Computed values

With HSE06+D3, we obtain for ordered InSe0.5S0.5 [No. 186] a computed smallest valence-to-conduction band gap at the same k-point of 1.513 eV and a reciprocal of the direction-averaged inverse hole effective mass of 0.360 m₀. Calculations on ordered Sn0.5Ge0.5S0.5Te0.5 [No. 6] with GGA-PBEsol yield a computed smallest valence-to-conduction band gap at the same k-point of 0.639 eV. With GLLB-SC, we obtain for Mg3ZnO4 [Pm-3m] (-4.5% uniaxial strain along [111], other dimensions held) a computed smallest valence-to-conduction band gap at the same k-point of 5.553 eV. With HSE12+SOC, we obtain for ordered GaP0.5Sb0.5(11-20) surface [No. 156] (film thickness 4.1 Å) a computed smallest valence-to-conduction band gap at the same k-point of 2.443 eV. Calculations on yttrium pyrosilicate [No. 227] with GGA-PBEsol yield a computed smallest valence-to-conduction band gap at the same k-point of 5.040 eV. With r2SCAN+SOC, we obtain for ordered LiGa0.5Al0.5O2 [No. 82] a computed smallest valence-to-conduction band gap at the same k-point of 4.966 eV. Calculations on AgTlS [No. 62] with B1WC yield a computed smallest valence-to-conduction band gap at the same k-point of 1.157 eV. Calculations on reidite-type hafnium orthosilicate with HSE12s yield a computed smallest valence-to-conduction band gap at the same k-point of 7.127 eV. With HSE, we obtain for Hf4SnS4Se6 [P3m1] a computed smallest valence-to-conduction band gap at the same k-point of 1.746 eV. With HSE12s, we obtain for Li3ClI2 [Imm2] (-1.5% biaxial strain in the (001) plane) a computed smallest valence-to-conduction band gap at the same k-point of 5.239 eV. With HSE, we obtain for beryllia [No. 176] (at 1.5 GPa) a computed smallest valence-to-conduction band gap at the same k-point of 8.368 eV. When BeO (wurtzite, P63mc) at ambient pressure is measured, the band gap is 10.6 eV. With GGA-PBEsol, we obtain for a (001) thin film of CsNaZnS2 (~8 Å thick, indexed on the ordered crystal's axes) a computed smallest valence-to-conduction band gap at the same k-point of 2.074 eV. With GGA-PBEsol, we obtain for Ga2Te5 [I4/m] (+3.38% shear strain between [001] and [100]) a computed smallest valence-to-conduction band gap at the same k-point of 0.735 eV. Measurements on Ga2Te5 (I4/m) find a smallest direct gap of 1.36 eV (film, optical absorption corrected for scattering). With GGA-PBEsol, we obtain for the (100) surface of Cs2PdHgCl6 [I4/mmm] (7.4 Å film) a computed smallest valence-to-conduction band gap at the same k-point of 1.679 eV. Calculations on NaAuF2 [No. 194] with r2SCANh yield a computed smallest valence-to-conduction band gap at the same k-point of 1.710 eV and a median of the optical transition energies of 6.274 eV. With B3LYP, we obtain for calcium metavanadate [No. 12] a computed smallest valence-to-conduction band gap at the same k-point of 4.344 eV. With GGA-PBEsol, we obtain for ordered InP0.6As0.4 [No. 5] a computed smallest valence-to-conduction band gap at the same k-point of 0.176 eV. Measurements on InP0.6As0.4 (alloy, F-43m) find a band gap of 0.93 eV (film, 4 K, photoluminescence). Calculations on CdZn2In2O6 [No. 160] (biaxial ε_∥ = +1.5%, (11-20) plane) with DSH yield a computed smallest valence-to-conduction band gap at the same k-point of 2.853 eV. Calculations on the (11-20) surface of KMgSbCl6 [P312] (10.0 Å film) with r²SCAN yield a computed smallest valence-to-conduction band gap at the same k-point of 3.531 eV. Calculations on SbSc3S4Te2 [Cm] with M08-HX yield a computed smallest valence-to-conduction band gap at the same k-point of 5.115 eV. Calculations on Cs4TlCl5 [No. 79] (+1.2% strain applied along the [100] axis) with HSE yield a computed smallest valence-to-conduction band gap at the same k-point of 5.268 eV. Calculations on BaCa3O4 [Cmmm] (at 4.5 GPa) with HSE12s yield a computed smallest valence-to-conduction band gap at the same k-point of 4.517 eV. With evGW0@r2SCAN, we obtain for Mg5AsP7 [No. 8] a computed smallest valence-to-conduction band gap at the same k-point of 1.398 eV. With HSE, we obtain for ordered In0.5Al0.5N [No. 166] (at 10 GPa) a computed smallest valence-to-conduction band gap at the same k-point of 3.900 eV. In the lab, In0.5Al0.5N (alloy, wurtzite, P63mc) shows an optical gap of 2.56 eV (film, sputtered on sapphire, degenerate n-type 10^20-10^21 cm-3, Burstein-Moss shifted).